Simulation summary

With evGW0 from r2SCAN, we obtain for InS (I4/mmm) a least direct gap by evGW0 of 1.71 eV. When InS (orthorhombic, Pnnm) is measured, the smallest direct gap is 2.58 eV (single crystal, 10 K, optical absorption).
With evGW0 from r2SCAN, we obtain for Cs4Ni2Te5S (P1) a least direct gap by evGW0 of 1.38 eV.
With evGW0 from r2SCAN, we obtain for BaCa2Te3 (P-3m1) a least direct gap by evGW0 of 3.97 eV.
With evGW0 from r2SCAN, we obtain for rhombohedral InGaSe3 (R3m) a least direct gap by evGW0 of 1.64 eV.